Within r²SCAN+U, Ba3CuNiO5 (Pmmn, No. 59) is found to have a maximum local moment m_max of 1.62 μ_B, a μ_0M of 0.00 T and a min(E_non-FM) − E_FM of -390 meV per magnetic atom. PdSnSe (P2_13, No. 198) was studied in r²SCAN+rVV10, where its volume per atom equals 21 Å3/atom. Within revPBE, CuAlCl4 (Cmmm, No. 65) is found to have a theoretical band-gap energy of 1.3 eV. In experiments on CuAlCl4 (P-42c), the optical gap is 4.3 eV (powder, diffuse reflectance edge). Within MACE-MPA-0 (machine-learned potential), Pt substituting for Ni in HfNi2Si2 (I4/mmm, No. 139) (1/10 substitution) is found to have a substitution energy E_sub of -0.1 eV. Within r2SCAN, Na5MnO4 (Pmn21) is found to have a maximum local moment m_max of 3.05 μ_B, a μ_0M of 0.00 T and a min(E_non-FM) − E_FM of -2 meV per magnetic atom. ordered Hf0.5Ti0.5Os (Fm-3m, No. 225) was studied in r2SCAN, where its minimum over directions of the r2SCAN phonon-limited resistivity ρ at room temperature equals 5.66 micro-ohm cm, its ratio of the largest to the smallest principal resistivity calculated with r2SCAN equals 1, its ρ_ph(77 K) from Ziman's formula with r2SCAN equals 0.73 micro-ohm cm, its temperature coefficient of resistivity (TCR) due to electron-phonon scattering at room temperature, calculated with r2SCAN equals 0.38 % per K, its Drude relaxation time at room temperature (r2SCAN) equals 84.4 fs and its r2SCAN plasma frequency equals 3.20 eV. MnScTaO5 (Cmc2_1, No. 36) was studied in PBE, where its density equals 5.63 g/cm³, its energy relative to competing phases equals 35 meV atom⁻¹ and its cohesive energy equals 6.68 eV atom⁻¹. CsPt2Hg3 (P6/mmm) was studied in r²SCAN+rVV10, where its theoretical band-gap energy equals 0.0 eV.